Simulation summary

compound & symmetry & system & experimental value & method & remark & result \\
\hline
cubic LiI & - & - & band gap = 6.0 eV & GW (G0W0@LDA) & - & calculated smallest direct gap 6.220 eV \\
cubic perovskite PbZrO$_{3}$ & - & - & - & HSE06 with spin-orbit coupling & - & calculated band gap 3.10 eV \\
Li2ZnSi & F-43m & - & Li2ZnSi (P-3m1): volume = 16.06 Å³/atom (diffraction) & r2SCAN & - & volume 13.6 Å³/atom \\
NbRuNiSi$_{2}$ & I-4m2 & - & - & PBEsol & - & density 7.515 g/cm³; mean distance to the nearest neighbour 2.404 Å; lattice constant a 3.685 Å; lattice constant c 10.05 Å; mean distance from the Nb site to its 16 nearest neighbours 2.982 Å \\
MoSi$_{2}$C$_{3}$ & P3m1 & - & - & PET-OMat-S (machine-learned potential) & - & formation energy 0.10 eV/atom \\
Zr$_{5}$Ge$_{3}$C & P6$_{3}$/mcm & - & - & r2SCAN & - & density 7.11 g/cm³; energy above competing phases -19 meV/atom; cohesive energy 6.26 eV/atom; states at Fermi level 0.58 per eV per atom \\
Mg2BeCl6 & C2 & - & - & r²SCAN+rVV10 & - & density 2.43 g/cm³; cohesive energy 3.70 eV/atom \\
Zr2NI2 & P-3m1 & - & - & r²SCAN+rVV10 & - & calculated band gap 0.00 eV \\
Ti$_{2}$VCN$_{2}$ & I4/mmm & - & - & optB86b-vdW & - & formation energy -1.48 eV/atom \\
MnNiSn & Cmcm & - & - & r2SCAN & - & largest atomic moment 3.89 μB; magnetisation 0.00 T; size of the spin polarisation at Fermi level 0.0 %; lead of parallel spins over the best other order -31 meV per magnetic atom \\
BeF$_{2}$ & P4$_{1}$2$_{1}$2 & - & BeF2 (amorphous, glass): density = 1.982 g/cm³; BeF2 (phase not stated): cohesive energy = 5.13 eV per atom (heats of formation) & r²SCAN+rVV10 & - & density 2.41 g/cm³; energy above competing phases 9 meV/atom; cohesive energy 5.40 eV/atom \\
wurtzite GaN & P6$_{3}$mc & under 4 GPa & GaN (P63mc): thermal conductivity = 2 W/(cm K), or 200 W/(m K) (single crystal, 1e+18 carriers per cm³, in the basal plane, 298 K, n-type, laser flash), thermal conductivity = 2 W/(cm K) (single crystal, 1e+18 carriers per cm³, along c, 298 K, n-type, laser flash); GaN (P63mc) at ambient pressure: thermal conductivity = 2 W/(cm K) (approximate) & PET-MAD-S 1.6 (machine-learned potential) & - & mean lattice thermal conductivity at 300 K 240.9 W/(m K); lattice thermal conductivity across the c axis at 300 K 237.9 W/(m K); lattice thermal conductivity along the c axis at 300 K 247.0 W/(m K); mean lattice thermal conductivity at 300 K with a single isotope of each element 326.3 W/(m K) \\
MnRuAs & P-62m & - & volume = 14.76 Å³/atom (diffraction) & r2SCAN & - & volume 14.8 Å³/atom \\
Li$_{2}$CuO$_{2}$ & P2$_{1}$/c & - & Li2CuO2 (Immm): ordered moment = 0.92 μB (for Cu, very low temperature), saturation moment per atom = 0.198 μB (single crystal, in a saturating field, 1.45 K, pulsed-field magnetization to 60 T) & r²SCAN+rVV10 & - & largest atomic moment 0.62 μB; magnetisation 0.00 T; lead of parallel spins over the best other order -5 meV per magnetic atom \\
Ti5W3B4N4 & Amm2 & - & - & r2SCAN & - & density 9.26 g/cm³; cohesive energy 6.91 eV/atom; states at Fermi level 0.36 per eV per atom \\
CuAu-ordered CuAlSe$_{2}$ & P-4m2 & - & - & HSE06 & - & net magnetic moment 0.00 μB/atom \\
Nb$_{2}$CSn MAX phase & P6$_{3}$/mmc & - & - & MACE-MPA-0 (machine-learned potential) & - & volume 16.1 Å³/atom \\
ordered Ba$_{0.75}$Ca$_{0.25}$F$_{2}$ & Pm-3m & - & - & r2SCAN & - & electronic permittivity 2.27; lowest optical vibration 74 cm⁻¹; top vibration frequency 369 cm⁻¹ \\
rutile GeO$_{2}$ & - & - & - & r2SCAN & - & mean electron effective mass 0.26 m_e \\
SrIn$_{2}$ & P6$_{3}$/mmc & - & - & r2SCAN & doubtful & resistivity from phonons at 300 K (in the basal plane) 31.59 μΩ cm; resistivity from phonons at 300 K (along c) 79.26 μΩ cm; electron-phonon coupling constant λ 0.080; electrons' mean free path at 300 K 33.42 nm \\
KSbS$_{2}$ & Fdd2 & - & KSbS2 (C2/c): band gap = 1.67 eV (polycrystal, 300 K, database entry flagged as not calculated); KSbS2 (monoclinic, C2/c): density = 3.26 g/cm³ (X-ray density) & HSE06+D3 & - & calculated least direct gap 2.52 eV; density 3.63 g/cm³ \\
Na$_{2}$(NO$_{2}$)(NO$_{3}$) & P1 & - & - & r2SCAN & without LO-TO splitting & highest zone-center phonon frequency 1396 cm-1 \\
LaAg2 & Imma & - & - & PBE & - & density 7.89 g/cm³; cohesive energy 3.40 eV/atom; states at Fermi level 0.86 per eV per atom \\
CsNaLi3Cl5 & Amm2 & - & - & HSE06 & - & calculated band gap 6.41 eV \\
ScMoB3 & Cmcm & - & - & r2SCAN & - & shear modulus 224 GPa; Young's modulus 517 GPa \\
TlPb3Se4 & Pm-3m & - & - & r2SCAN & - & volume 29.0 Å³/atom \\
ScMgFe$_{3}$Co & R3m & - & - & r2SCAN & - & density 5.75 g/cm³; cohesive energy 4.15 eV/atom; states at Fermi level 0.912 per eV per atom \\
PbSiS3 & R3c & -2% uniaxial strain along [0001] & - & HSE06 & - & calculated smallest direct gap 2.040 eV \\
Li2TiMoSi4 & P4/mmm & - & - & r2SCAN & - & density 4.31 g/cm³; energy above competing phases 188 meV/atom; cohesive energy 4.31 eV/atom; states at Fermi level 0.20 per eV per atom \\
Tl$_{2}$CdSnSe$_{4}$ & I-42m & - & - & r²SCAN+rVV10 & - & net magnetic moment 0.00 μB/atom \\
Rb2HgI4 & P21 & - & - & r²SCAN+rVV10 & - & density 4.69 g/cm³; cohesive energy 2.31 eV/atom \\
Li$_{3}$SiB$_{3}$O$_{8}$ & P2 & - & - & r2SCAN & - & net magnetic moment 0.00 μB/atom \\